Simulation summary

Within r²SCAN shifted to the HSE06 gap, CsSbF$_{6}$ in R$\bar{3}$m is found to have a long-wavelength refractive index of 1.42, an electronic contribution to the dielectric constant of 2.02, a refractive index at 589 nm of 1.43, a long-wavelength Δn of 0.008, a Δn at 589 nm of 0.009 and a V$_{d}$ of 89. In the lab, CsSbF6 (R-3) shows a refractive index of 1.406 (powder, at 589 nm, along c, grain immersion in white light).
KSrBiCl$_{6}$ in P$\bar{3}$1c was studied in r²SCAN+rVV10 shifted to the HSE06 gap, where its long-wavelength refractive index equals 1.78, its electronic contribution to the dielectric constant equals 3.15, its refractive index at 589 nm equals 1.82, its long-wavelength Δn equals 0.030, its Δn at 589 nm equals 0.032 and its V$_{d}$ equals 25.
Within r²SCAN shifted to the HSE06 gap, Cs2F8Ru in C2/m, monoclinic is found to have a long-wavelength refractive index of 1.55, an electronic contribution to the dielectric constant of 2.40, a refractive index at 589 nm of 1.58, a long-wavelength Δn of 0.120, a Δn at 589 nm of 0.144 and a V$_{d}$ of 23.
Within r²SCAN+rVV10 shifted to the HSE06 gap, CuAs$_{2}$F$_{8}$ in C2/m is found to have a long-wavelength refractive index of 1.54, an electronic contribution to the dielectric constant of 2.38, a refractive index at 589 nm of 1.56, a long-wavelength Δn of 0.136, a Δn at 589 nm of 0.151 and a V$_{d}$ of 39.
CdPd2(PO4)2 in Fddd was studied in r²SCAN shifted to the HSE06 gap, where its long-wavelength refractive index equals 1.96, its electronic contribution to the dielectric constant equals 3.83, its refractive index at 589 nm equals 2.02, its long-wavelength Δn equals 0.098, its Δn at 589 nm equals 0.118 and its threshold energy for direct absorption of 1 per micrometer equals 3.06 eV.
Na$_{2}$HfWO$_{6}$ in R$\bar{3}$ was studied in r²SCAN shifted to the HSE06 gap, where its long-wavelength refractive index equals 2.11, its electronic contribution to the dielectric constant equals 4.46, its refractive index at 589 nm equals 2.19, its long-wavelength Δn equals 0.006, its Δn at 589 nm equals 0.010 and its V$_{d}$ equals 19.
Cu$_{3}$NbSe$_{3}$S in R3m was studied in r²SCAN shifted to the HSE06 gap, where its long-wavelength refractive index equals 2.66, its electronic contribution to the dielectric constant equals 7.07, its refractive index at 589 nm equals 2.92, its long-wavelength Δn equals 0.042, its Δn at 589 nm equals 0.058 and its threshold energy for direct absorption of 1 per micrometer equals 2.88 eV.